* hexagonal InSH (No. 187): HSE06 hybrid DFT volume 14 Å^3/atom
* tetragonal gadolinium digermanate (No. 92): r2SCAN meta-GGA volume 14 Å^3/atom; vs experiment: Gd2Ge2O7 (P1): volume = 13.02 Å³/atom (diffraction)
* tetragonal ZnPd₃Sr₂Ge₄ (No. 115), uniaxial strain ε = -0.5% along [001]: r2SCAN meta-GGA volume 20 Å^3/atom
* MnPtPuO6 (C2/c): r2SCAN+U volume 12 Å^3/atom
* Sc6Pd2Ga3Sn (I4mm): DFT (PBEsol) volume 19 Å^3/atom
* monoclinic ZrSc₃P₄ (No. 12): r2SCAN meta-GGA volume 19 Å^3/atom
* trigonal Ba₃OS₂ (No. 164): HSE06 hybrid DFT volume 28 Å^3/atom
* orthorhombic IrRhLa₂Ge₂ (No. 26): r2SCAN meta-GGA volume 21 Å^3/atom
* trigonal NbHf₂C₃ (No. 164): r2SCAN+SOC volume 12 Å^3/atom
* monoclinic PtTa₅ (No. 12), -0.75% biaxial strain parallel to (100): SevenNet-0 (machine-learned potential) volume 18 Å^3/atom
* trigonal HfCu₂P₂ (No. 164), external pressure of 4 GPa: optB88-vdW volume 15 Å^3/atom
* triclinic C₁₆H₁₀O₄S₁₀ (No. 2), external pressure of 1 GPa: rev-vdW-DF2 volume 12 Å^3/atom; vs experiment: C16H10O4S10 (P-1) at ambient pressure: volume = 13.41 Å³/atom (110 K, diffraction)
* orthorhombic Fe₂LaRaO₅ (No. 25): r2SCAN meta-GGA volume 14 Å^3/atom
* rhombohedral Al₂InSc₄N₇ (No. 166), external pressure of 4.5 GPa: r2SCAN meta-GGA volume 11 Å^3/atom
* Sc4PtAl (F-43m): r2SCAN meta-GGA volume 21 Å^3/atom
* rutile SnO2 (P42/mnm): rigid-ion Morse (force field) volume 12 Å^3/atom; vs experiment: volume = 11.91 Å³/atom (diffraction)
* tetragonal Al₂BiLuO₆ (No. 123): OFR2 volume 10 Å^3/atom
* tetragonal SrClBr (No. 129): MN15 volume 31 Å^3/atom
* rhombohedral Mo₃Sn₂O₈ (No. 160): r2SCAN meta-GGA volume 16 Å^3/atom
* tetragonal Cs₅S₃ (No. 87): r2SCAN+rVV10 volume 37 Å^3/atom
* Ti2RhPtCu2Al2 (P-4m2): r2SCAN meta-GGA volume 14 Å^3/atom
* trigonal AgYS₂ (No. 156): r2SCAN meta-GGA volume 23 Å^3/atom
* monoclinic Pt₅Pd₇ (No. 8): r2SCAN meta-GGA volume 15 Å^3/atom
* Mg2Au4ZnSn (R-3m): r2SCAN meta-GGA volume 18 Å^3/atom
* A15 GaCr₃: r2SCAN meta-GGA volume 14 Å^3/atom; vs experiment: volume = 12.58 Å³/atom (diffraction)
* orthorhombic In₄PtY (No. 63): r2SCAN meta-GGA volume 23 Å^3/atom
* tetragonal NiPdCo₂Fe₄ (No. 99), uniaxial strain ε = +1% along [110]: DFT (PBEsol) volume 12 Å^3/atom
* rhombohedral Al₂In₃P₂As₃ (No. 160): DFT (PBEsol) volume 25 Å^3/atom
* rhombohedral Mo₂W₃Ta₂ (No. 166), +2% biaxial strain parallel to (0001): r2SCAN meta-GGA volume 17 Å^3/atom
* monoclinic Pt₃Ir₆ZrHf₂ (No. 12): DFT-LDA volume 15 Å^3/atom
* monoclinic Sr₂Pb₂Cu₃CmO₈ (No. 10): r2SCAN meta-GGA volume 15 Å^3/atom
* orthorhombic ScAsTe (No. 62): r2SCAN+D4 volume 22 Å^3/atom